Calculated properties

compound	space group	system	expt.	functional	remark	result
Nb5Se4	I4/m	-	-	r2SCAN+rVV10	-	total magnetic moment per atom 0.00 μB/atom
InGaTeO6	P-31c	at 300 K	-	r2SCAN	-	lattice thermal conductivity along the a axis 14 W/mK; lattice contribution to the b-axis thermal conductivity 14 W/mK; c-axis lattice thermal conductivity 13 W/mK
Ta4Ge3P	R-3m	-	-	PBEsol	-	formation energy per atom -0.13 eV per atom
AuF2 (gold(II) fluoride)	I4/mcm	-	-	r2SCAN + spin-orbit coupling	-	r²SCAN bandgap including SOC 0.55 eV
Sr2InNbO6	P21/c	-	Sr2InNbO6 (phase not stated): static permittivity 26 (ceramic, microwave frequency)	LDA	-	static k value 23.8
ScHf2Ru4Al	R-3m	-	-	r2SCAN	-	PDOS(E_F) of scandium 3d orbitals per eV per atom of Sc 0.26; PDOS(E_F) of hafnium 5d orbitals per eV per atom of Hf 0.41; PDOS(E_F) of ruthenium 4d orbitals per eV per atom of Ru 0.40; PDOS(E_F) of aluminum 3p orbitals per eV per atom of Al 0.27
CaTiGeO5	C2/c	-	-	HSE06	-	computed smallest direct gap 4.60 eV; volumetric mass density 4.12 g/cm^3; decomposition energy (negative if stable) -21 meV atom⁻¹
Y8NSe4S3	R-3m	-	-	r2SCAN	-	formation energy per atom -2.08 eV per atom
MnVTe3	P21/m	-	-	r2SCAN+rVV10	-	shortest V–Te bond length 2.68 Å; shortest Mn–Te bond length 2.71 Å
ordered InAs0.25P0.75	Cm	-	-	GFN1-xTB (tight binding)	without LO-TO splitting	maximum zone-center phonon frequency (no LO-TO splitting) 335 cm-1
Cr3Al	Fm-3m	-	-	r2SCAN	-	N_V (300 K) 2.1e+19 cm⁻³; splitting between the top valence band and the next same-spin band 0.00 eV; energy offset to the valence-band maximum of the other spin channel 0.06 eV
C6H6Li2O6	C2/m	-	volume 9.07 Å³/atom (273 K, diffraction)	r2SCAN+rVV10	-	atomic volume 8.7 Å³/atom
Cu6Zn8Ga	R-3	-	-	r2SCAN	-	formation energy per atom -0.06 eV per atom
Se in an hcp Co matrix (T = 600 K)	-	-	-	r2SCAN	-	ΔG_seg (bulk → GB) -0.276 eV; minimum segregation energy -0.397 eV; solute relaxation volume 5.362 Å³
Hg2NpO4	P-1	-	-	HSE06	-	computed smallest direct gap 2.08 eV
Th3Pt4	R-3	-	-	r2SCAN	-	Im ε_inter at ħω = 3 eV 14; Im ε_inter at ħω = 5 eV 11